[r²SCAN] Sr3Pd3Zn8 (#71): Pd 4d orbital occupancy per atom = 9.6, normalized first moment of the occupied Pd 4d projected density of states about E_F = -3.03 eV, Zn 3d orbital occupancy per atom = 10, normalized first moment of the occupied Zn 3d projected density of states about E_F = -7.42 eV
[r²SCAN] Zr2CdAl (#123): total magnetic moment per atom = 0.00 μ_B/atom
[HSE06] MnZnMo2O8 (#3), 1:1 superlattice: total magnetic moment per atom = 0.42 μ_B/atom
[r²SCAN] IrRhSi2 (#31), 2:2 superlattice: mean Rh–neighbor distance (6 nearest neighbors) = 2.456 Å
[HSE06] BaSbAsP (C2) (remark: doubtful: it includes the strain energy of another functional's geometry): alloy formation enthalpy from the C2/m parent compounds BaSbAs2 and BaSbP2 = 9.772 meV per atom
[r²SCAN] KLuO2 (#194): ρ = 6.677 g/cm³, average nearest-neighbor distance = 2.386 Å, unit-cell parameter a = 3.377 Å, c-axis length = 12.39 Å, average of the 6 shortest interatomic distances from the K site = 2.760 Å
[HSE06] cubic LaH2: incompressibility = 66 GPa; vs lab value: bulk modulus = 66.7 GPa (at room temperature, by high-pressure x-ray diffraction)
[r²SCAN] Fr3Ag2F9 (#164): Ag-site V_zz = 0.40 ×10²¹ V/m², EFG asymmetry parameter η at the Ag site = 0.00
[r²SCAN] BaRh2B2 (001) surface (#139), a half-occupied layer of Ba termination above B: direction-averaged surface stress (tensile positive) = 0.5 N/m
[r²SCAN] CdTeF6 (R-3): formation energy from the elements = -2.22 eV/atom
[r²SCAN] TiRuRhIr (#47): average net Bader charge per Ti atom = 1.56 e, average net Bader charge per Ru atom = -0.23 e, average net Bader charge per Rh atom = -0.49 e, average net Bader charge per Ir atom = -0.84 e
[r²SCAN] ZnAlPS (11-20) surface (#160): surface energy σ = 0.79 J/m^2